zinc-blende BeS (F-43m), Be vacancy
functional: r²SCAN with HSE06 band edges
(1-/2-) level relative to the valence band maximum: 2.16 eV
(1-/2-) level's depth below the conduction band minimum: 1.93 eV

InHg₃AgTeS₄ (P1, #1)
functional: r²SCAN+rVV10
net magnetic moment μ: 0.0 μB per atom

HfS₂/MoSe₂ van der Waals heterostructure
functional: r²SCAN+rVV10 with HSE06 band edges
remark: this method failed a lab check: barrier for holes
VBO (MoSe₂ relative to HfS₂): 1.23 eV

V₃NbMn₂O₁₂ (P1, #1)
functional: r²SCAN+U
spacing between the uppermost valence band and the next one of like spin: 0.09 eV

HgAuPd₂ (Fm-3m, #225)
functional: r²SCAN
calculated band-gap energy: 0.0 eV

Bi₂O₂S (P-3m1, #164)
functional: r²SCAN with spin–orbit coupling
Seebeck coefficient S of the undoped material at 900 K: -344 uV/K

CdLi₂Cl₄ (Imma, #74)
functional: r²SCAN
number of 4d electrons per cadmium atom in filled states: 10
occupied Cd 4d band centre relative to the VBM: -6.43 eV
number of 3p electrons per chlorine atom in filled states: 5.7
occupied Cl 3p band centre relative to the VBM: -1.36 eV

SnInSb (P3m1, #156)
functional: r²SCAN+rVV10
ρ: 6.81 g/cc
energy relative to competing phases: 109 meV atom⁻¹
cohesive energy of the solid: 2.97 eV atom⁻¹
density of states at the Fermi level: 0.35 per eV per atom

6H-MnSrO₃
functional: PBEsol+DMFT at 600 K
DMFT magnetic-ion character of the band-edge states (lesser of the two edge values, 0 if there is no gap or a broad band defines it): 61 %
site-averaged persistent magnetic moment μ_Mn in DMFT: 2.90 μ_B

2H-SiC, holes
functional: PBEsol on HSE06 bands with spin–orbit coupling
drift mobility μa along a at T = 300 K: 150 cm² V⁻¹ s⁻¹
drift mobility along the c axis at 300 K: 120 cm² V⁻¹ s⁻¹

CuIrGeS4 (Imma), Al substituting for Ge, 1 in 4
functional: HSE
calculated largest energy gap near the Fermi level: 1.393 eV
calculated gap between the highest occupied and lowest unoccupied levels: 0.000 eV

ordered Ga₀.₅Al₀.₅Sb (R3m, #160)
functional: r²SCAN+rVV10 shifted to the HSE06 gap
calculated absorption onset relative to the band gap: 0.08 eV
absorption threshold for vertical transitions at α = 10 μm⁻¹: 2.35 eV
direct optical absorption coefficient α at λ = 589 nm: 4.8 per μm
ideal solar cell efficiency for a 0.5 μm thick absorber with direct absorption only: 28.3 %

Ga₃FeSc₃Ge₂ (P-62m, #189)
functional: r²SCAN
remark: The state that began with all its spins parallel has lost its moments, and lies 54 meV per spin above this order in r2SCAN, which is far less than parallel spins do in the model. So its spins don't follow the model, and none of these values can be relied on
Curie–Weiss θ: -701 K

(H₃O)₄(SO₄)₂·9H₂O (Cm, #8)
functional: r²SCAN+rVV10
average volume per atom: 8 Å3/atom
observed: volume 8.76 Å³/atom (diffraction)

SnLa₃O (Pm-3m, #221)
functional: r²SCAN+rVV10
shear modulus: 39 GPa
Young's modulus: 100 GPa

Ir₃Ca₂As₄ (P4mm, #99), +1.5% uniaxial deformation along [001]
functional: r²SCAN
E_strain: 1.435 meV atom⁻¹
applied uniaxial stress (σ > 0 for tension): 1.560 GPa